3R-MoSSe, at 6 GPa / r²SCAN+D3(BJ) (remark: without LO-TO splitting) / highest zone-center phonon: 455 cm⁻¹; vs measured: MoSSe (Janus 2H-type monolayer, P3m1): highest zone-centre phonon 441 cm⁻¹ (monolayer, 298 K, Raman)
Nb4N5 (No. 87) / PET-MAD-S 1.6 (machine-learned potential) (remark: without LO-TO splitting) / highest zone-center phonon: 598 cm⁻¹
YMgLa2 (No. 225) / PBEsol (remark: without LO-TO splitting) / highest zone-center phonon: 186 cm⁻¹
CsSbTe2 (No. 160) / PET-OMat-S (machine-learned potential) (remark: without LO-TO splitting) / highest zone-center phonon: 142 cm⁻¹
C40 CrSi2 (No. 180), (0001) plane strained biaxially by -1% / PBEsol (remark: without LO-TO splitting) / highest zone-center phonon: 491 cm⁻¹; vs measured: CrSi2 (P6222): highest zone-centre phonon 456 cm⁻¹ (the highest Raman-active mode, at 295 K, by Raman spectroscopy, on a single crystal)
Sr2V2O7 (No. 2) / r2SCAN (remark: without LO-TO splitting) / highest zone-center phonon: 951 cm⁻¹
2H-VSe2 (P63/mmc) / r²SCAN+D3(BJ) (remark: without LO-TO splitting) / highest zone-center phonon: 359 cm⁻¹
MgZnS2 (No. 115), (001) in-plane biaxial strain of +1.5%, no out-of-plane cell relaxation / SevenNet-l3i5 (machine-learned potential) (remark: without LO-TO splitting) / highest zone-center phonon: 324 cm⁻¹